Calculations on BaFeN₂ (#64) with r²SCAN yield a highest lattice vibrational frequency of 813 1/cm, a maximum ωLO(Γ) of 813 1/cm, a phonon band centre of 309 1/cm, a ΘD from the first moment of the phonon DOS of 593 K, a max. phononic bandgap width of 80 1/cm and a ZPE of 57.5 meV per atom.
With r²SCAN+rVV10, we obtain for germanous oxide (#29) a highest lattice vibrational frequency of 657 1/cm, a maximum ωLO(Γ) of 657 1/cm, a phonon band centre of 300 1/cm, a ΘD from the first moment of the phonon DOS of 575 K, a max. phononic bandgap width of 72 1/cm and a ZPE of 55.7 meV per atom.
Calculations on SrAg₂MgF₆ (#14) with r²SCAN yield a highest lattice vibrational frequency of 511 1/cm and a maximum ωLO(Γ) of 511 1/cm.
Calculations on ErAu₃Al₇ (#167) with r²SCAN yield a highest lattice vibrational frequency of 373 1/cm, a phonon band centre of 201 1/cm, a ΘD from the first moment of the phonon DOS of 385 K, a max. phononic bandgap width of 21 1/cm, a ZPE of 37.4 meV per atom and a specific isochoric heat capacity cv at T = 298 K of 0.264 J/g·K.
With r²SCAN, we obtain for MgZnPdF₆ (#163) a highest lattice vibrational frequency of 534 1/cm, a maximum ωLO(Γ) of 534 1/cm, a phonon band centre of 276 1/cm, a ΘD from the first moment of the phonon DOS of 529 K, a max. phononic bandgap width of 0 1/cm and a ZPE of 51.3 meV per atom.
With r²SCAN, we obtain for Sc₂AsTe (#194) a highest lattice vibrational frequency of 263 1/cm, a phonon band centre of 170 1/cm, a ΘD from the first moment of the phonon DOS of 326 K, a max. phononic bandgap width of 13 1/cm, a ZPE of 31.6 meV per atom and a specific isochoric heat capacity cv at T = 298 K of 0.321 J/g·K.
Calculations on CsMo₂O₂(PO₄)(P₂O₇) (#13) with r²SCAN+U yield a highest lattice vibrational frequency of 1256 1/cm and a maximum ωLO(Γ) of 1256 1/cm.
With r²SCAN, we obtain for Rb₂In₃ (#139) (remark: may be too low, without LO-TO splitting) a highest lattice vibrational frequency of 201 1/cm.
With r²SCAN, we obtain for Y₃Pd₂Si₃ (#63) a highest lattice vibrational frequency of 354 1/cm, a phonon band centre of 180 1/cm, a ΘD from the first moment of the phonon DOS of 345 K, a max. phononic bandgap width of 32 1/cm, a ZPE of 33.4 meV per atom and a specific isochoric heat capacity cv at T = 298 K of 0.329 J/g·K.
Calculations on Mn₂Ti₃O₈ (#12) with r²SCAN+U yield a highest lattice vibrational frequency of 730 1/cm, a maximum ωLO(Γ) of 722 1/cm, a phonon band centre of 365 1/cm, a ΘD from the first moment of the phonon DOS of 700 K, a max. phononic bandgap width of 0 1/cm and a ZPE of 67.8 meV per atom.
Calculations on Fe3TiO6 (P1) with r²SCAN+U yield a highest lattice vibrational frequency of 711 1/cm, a maximum ωLO(Γ) of 694 1/cm, a phonon band centre of 357 1/cm, a ΘD from the first moment of the phonon DOS of 685 K, a max. phononic bandgap width of 0 1/cm and a ZPE of 66.4 meV per atom.
Calculations on SrPd₃O₄ (#223) with r²SCAN (remark: may be too low, without LO-TO splitting) yield a highest lattice vibrational frequency of 542 1/cm.
With r²SCAN+rVV10, we obtain for PtSe2O5 (C2/c) a highest lattice vibrational frequency of 829 1/cm, a phonon band centre of 366 1/cm, a ΘD from the first moment of the phonon DOS of 702 K, a max. phononic bandgap width of 82 1/cm, a ZPE of 68.1 meV per atom and a specific isochoric heat capacity cv at T = 298 K of 0.346 J/g·K.
Calculations on cobaltous fluoride (#205) with r²SCAN+U yield a highest lattice vibrational frequency of 499 1/cm, a maximum ωLO(Γ) of 499 1/cm, a phonon band centre of 271 1/cm, a ΘD from the first moment of the phonon DOS of 521 K, a max. phononic bandgap width of 22 1/cm and a ZPE of 50.5 meV per atom. Experimentally, CoF2 (P42/mnm) has a Debye temperature of 428 K (from elastic constants).
With r²SCAN, we obtain for LiGa(SeO₃)₂ (#122) a highest lattice vibrational frequency of 856 1/cm, a maximum ωLO(Γ) of 856 1/cm, a phonon band centre of 384 1/cm, a ΘD from the first moment of the phonon DOS of 737 K, a max. phononic bandgap width of 109 1/cm and a ZPE of 71.5 meV per atom.
Calculations on cubic dipraseodymium trioxide with r²SCAN yield a highest lattice vibrational frequency of 559 1/cm, a maximum ωLO(Γ) of 559 1/cm, a phonon band centre of 277 1/cm, a ΘD from the first moment of the phonon DOS of 532 K, a max. phononic bandgap width of 40 1/cm and a ZPE of 51.6 meV per atom.